First-principles data

compound  symmetry  case  method  remark  result  experimental value
quadruple perovskite SrCu3Ru4O12  -  -  r²SCAN  -  states at the Fermi level per eV per atom of its element (Sr 4d) 0.042; states at the Fermi level per eV per atom of its element (Cu 3d) 0.075; states at the Fermi level per eV per atom of its element (Ru 4d) 1.01; states at the Fermi level per eV per atom of its element (O 2p) 0.14  -
bilayer SnS  -  -  r2SCAN+rVV10  this method failed a lab check: normal stiffness  normal stiffness 86.8 GPa/nm  -
Y3Mg2RhIr2Sn  Amm2  -  r²SCAN  -  mean Bader charge (Y) 1.66 e; mean Bader charge (Mg) 1.44 e; mean Bader charge (Rh) -2.55 e; mean Bader charge (Ir) -2.59 e; mean Bader charge (Sn) -0.14 e  -
calcium nickel tungsten oxide Ca2NiWO6  Fm-3m  -  r2SCAN+U  -  largest atomic moment 1.70 μB; magnetisation 0.00 T; lead of parallel spins over the best other order -18 meV per magnetic atom  Ca2NiWO6 (P21/c): ordered moment = 1.94 μB (for Ni, 10 K, neutron powder diffraction)
GaSbI  C2/m  -  r2SCAN+rVV10  -  electron mass (along b) 0.18 m_e; electron mass (at 22° from [101]) 0.46 m_e; electron mass (at 21° from [10−1]) 0.80 m_e  -
K2Cu3O2Cl  R-3m  -  HSE06  -  computed band gap 3.1 eV  -
Sr-Pd-In compound SrPd3In2  P6/mmm  -  r²SCAN  -  electrons per atom (filled shells, Pd 4d) 9.4; band centre from the Fermi level (filled shells, Pd 4d) -2.98 eV; electrons per atom (filled shells, In 5s) 1.2; band centre from the Fermi level (filled shells, In 5s) -6.05 eV; electrons per atom (filled shells, In 5p) 2.2; band centre from the Fermi level (filled shells, In 5p) -2.91 eV  -
magnesium mercury iodide Mg4HgI8  C2/m  -  r2SCAN+rVV10  -  formation energy -1.1 eV per atom  -
Fr3Am(PO4)2  P-3m1  -  r²SCAN  -  magnetic moment 0.0 μB per atom  -
Rb3MnGe2Br9  P-3m1  -  r2SCAN+U+rVV10  -  electron density of states mass 0.31 m_e; effective density of conduction states at 300 K 4.4e+18 per cm³; distance to the next conduction band of its spin 0.32 eV; hole mass 1.3 m_e; hole density of states mass 3.7 m_e; effective density of valence states at 300 K 1.8e+20 per cm³  -
rubidium calcium neptunium oxide Rb4CaNp3O12  Im-3m  -  r²SCAN  -  electron effective mass 2.90 electron masses  -
GeVSe4  P2/m  -  r2SCAN+rVV10  -  density 5.48 g/cm³  -
Na2Ta4O11  R-3c  on the r2SCAN structure  an optimally tuned hybrid with spin-orbit coupling  -  computed band gap 5.5 eV  band gap = 4.3 eV (powder)
Cd5ZnSSe5  R3  -  r2SCAN0  -  computed band gap 2.8 eV  -
zirconium nickel nitride Zr4Ni2N  Fd-3m  -  r²SCAN  metallic, and in good metals electrons carry most of the heat  bulk over shear modulus 2.09; longitudinal sound speed 5.90 km/s; transverse sound speed 3.19 km/s; mean sound speed 3.56 km/s; Debye temperature 419 K; minimum lattice thermal conductivity 1.1 W/(m K)  -
barium hafnium nitride BaHfN2  P4/nmm  barium on the hafnium site  r2SCAN with HSE06 band edges  -  transition level above valence band (-1/-2) 1.43 eV; transition level below conduction band (-1/-2) 0.86 eV  -
TlHoTe2  R-3m  -  r2SCAN+rVV10  -  mean Bader basin volume (Tl) 31.8 Å³; mean Bader basin volume (Ho) 17.5 Å³; mean Bader basin volume (Te) 42.7 Å³  -
BaAl2Te4  I422  -  HSE06  -  electronic permittivity 6.19; refractive index 2.49; birefringence 0.239; reflectance below the gap 0.182; electronic polarisability 37.2 Å³ per formula unit  -
Mg-Zr-Rh compound Mg2ZrRh3  P4/mmm  -  r²SCAN  -  states at the Fermi level per eV per atom of its element (Zr 4d) 0.30; states at the Fermi level per eV per atom of its element (Rh 4d) 0.31  -
beta-aluminum titanate  Cmcm  hole carriers  HSE06 with spin–orbit coupling  -  Seebeck coefficient at 900 K (doping 1e+18 per cm³) 708 μV/K; Seebeck coefficient at 900 K (doping 1e+19 per cm³) 511 μV/K; Seebeck coefficient at 900 K (doping 1e+20 per cm³) 318 μV/K; Seebeck coefficient at 900 K (doping 1e+21 per cm³) 162 μV/K  -
La4CuZn  P4/mmm  neutral La-on-Zn antisite, 24-atom cell  HSE06  -  density of states within about 0.4 eV of the Fermi level 1.069 states/eV per atom  -
ruthenium iridium copper boride RuIr3Cu2B3  Amm2  -  r²SCAN  -  mean Bader basin volume (Ru) 13.0 Å³; mean Bader basin volume (Ir) 15.6 Å³; mean Bader basin volume (Cu) 10.9 Å³; mean Bader basin volume (B) 6.3 Å³  -
Lu-Sc-V-Fe compound LuScVFe3  P63mc  double counting: fixed, bands: pbesol, kelvin: 600  PBEsol+DMFT at 600 K with a fixed double counting  -  magnetic ions' share of the states at the poorer edge of the gap by DMFT, taken as 0 if there is no gap or a wide band sets it 0.00 %  -
Zr2Ni14Si3  R-3m  -  r²SCAN  -  states at the Fermi level per eV per atom of its element (Zr 4d) 0.62; states at the Fermi level per eV per atom of its element (Ni 3d) 0.70; states at the Fermi level per eV per atom of its element (Si 3p) 0.32  -